First-principles data

Rb2PdAsP (space group P2_1/m), -1.2% biaxial strain in the (001) plane
functional: DFT-r2SCAN
remark: doubtful
mean clamped-ion dielectric constant: 6.668
orientationally averaged refractive index in the long-wavelength limit: 2.582

Ni5N (space group I4/m), (310) face, no spin
functional: DFT-r2SCAN
E_surf: 2.0 J/m^2

WFe2ScN (space group P4/mmm)
functional: DFT-r2SCAN
volume: 13 Å3/atom

Pd7InP2Te2 (space group I4/mmm)
functional: DFT-r2SCAN
G: 42.8 GPa
Young's modulus of elasticity: 115 GPa
ν: 0.34
mass per unit volume: 8.79 g/cm³
incompressibility K: 121 GPa
Ranganathan–Ostoja-Starzewski anisotropy index: 1.1

Pd3P2Se6S2 (space group P-3m1)
functional: r2SCAN+rVV10
E_above_hull: 13 meV/atom
E_coh: 3.59 eV/atom
mass per unit volume: 4.69 g/cm³

LaSc2Pd4Zn (space group R-3m)
functional: DFT-r2SCAN
bandwidth of hyperbolic dispersion: 0.00 eV
absorptive part ε2 of the interband dielectric function averaged from 800 to 2500 nm: 50

Hf3RhO (space group Cmcm)
functional: DFT-HSE06
calculated band gap: 0.0 eV

MnTeS (space group P2/m)
functional: r2SCAN+rVV10
volume: 22 Å3/atom

Y7Ni3 (space group P6_3mc)
functional: DFT-r2SCAN
incompressibility K: 54.9 GPa

IrNi3B2, (100)-oriented slab, about 11 Å thick ({111} on the underlying cubic axes)
functional: DFT-r2SCAN
calculated band gap: 0.0 eV

NaZnAsO4 (space group I-4)
functional: SevenNet-0 (machine-learned potential)
VRH shear modulus G: 17.41 GPa
Hill-averaged Young's modulus: 45.11 GPa
elastic stiffness constant C11: 68.26 GPa
elastic stiffness constant C12: 29.33 GPa
elastic stiffness constant C13: 30.51 GPa
elastic stiffness constant C33: 35.37 GPa

AuGa (space group Pnma)
functional: SevenNet-0 (machine-learned potential)
remark: doubtful: it relaxed to a cell whose proportions differ from the given one's by over 8%
lowest optical-branch frequency at the BZ center (negative for an imaginary mode): 22.04 1/cm

Cs5Bi3Br10F4 (space group Fm-3m)
functional: HSEsol
calculated minimum direct band gap: 2.16 eV
mass per unit volume: 4.50 g/cm³
E_compound − E_competing phases: 91 meV/atom

Mg2Ge3O8 (space group P4_332)
functional: a hybrid's calculation of manganese's light (HSE06 ΔSCF on r2SCAN+U's structure, scaled to measurement)
Mn²⁺ photoluminescence (PL) energy: 2.35 eV

CaPt2Si (space group P6_222)
functional: DFT-r2SCAN
density of states at the Fermi energy including spin-orbit interaction: 0.37 per eV per atom
cohesive energy with SOC: 5.30 eV/atom

TiPd2 (space group I4/mmm), -1% uniaxial strain along [001]
functional: DFT-r2SCAN
lowest optical-branch frequency at the BZ center (negative for an imaginary mode): 139.5 1/cm

PdSn4 (space group Ccce), at 300 K
functional: DFT-r2SCAN
median group speed of heat-carrying modes in the direction of poorest heat conduction: 1.3 km s⁻¹
median heat-carrier lifetime in the least thermally conductive direction: 25 ps

ZnSnSe2 (space group Pmn2_1)
functional: r2SCAN+rVV10
mass per unit volume: 5.62 g/cm³
E_compound − E_competing phases: 26 meV/atom
E_coh: 3.27 eV/atom

HgGa4P4Se (space group R3m), holes
functional: r2SCAN + SOC
remark: The undoped crystal's own electrons and holes change the coefficient by 10 μV/K or more up to 10¹⁸ per cm³ at 900 K, and the second set's often at heavier doping and lower temperature too. Those values hang on the gap, and on giving electrons and holes the same relaxation time. r2SCAN usually makes a gap too narrow. HSE06 gives these bands a gap of 1.53 eV
Seebeck coefficient S at T = 900 K and doping concentration 1e+18 cm⁻³: 599 uV/K
Seebeck coefficient S at T = 900 K and doping concentration 1e+19 cm⁻³: 418 uV/K
Seebeck coefficient S at T = 900 K and doping concentration 1e+20 cm⁻³: 234 uV/K
Seebeck coefficient S at T = 900 K and doping concentration 1e+21 cm⁻³: 91 uV/K

Pt3CrO8 (space group P6_3mc), at 600 K
functional: DFT-r2SCAN
cubic-to-harmonic force ratio in percent at classical thermal displacements: 17
4ph percentage of the scattering rate of heat-carrying modes: 4
off-diagonal contribution to lattice thermal conductivity in percent: 3

MnVS4 (space group C2/m)
functional: r2SCAN+rVV10
magnetic moment: 0.7 μ_B/atom

ScHf3N2 (space group P-3m1)
functional: DFT-r2SCAN
G: 76.2 GPa
Young's modulus of elasticity: 197 GPa
ν: 0.29
mass per unit volume: 10.8 g/cm³
incompressibility K: 158 GPa
Ranganathan–Ostoja-Starzewski anisotropy index: 2.8

ScRuRhIn (space group F-43m)
functional: DFT-r2SCAN
spectral position of the reflectivity minimum: 490 nm
R at the reflectance dip: 38 %

PdPt2Ga2 (space group C2/m)
functional: DFT-r2SCAN
spectral reflectance R(λ) at 450 nm: 52 %
spectral reflectance R(λ) at 550 nm: 56 %
spectral reflectance R(λ) at 633 nm: 61 %
spectral reflectance R(λ) at 650 nm: 62 %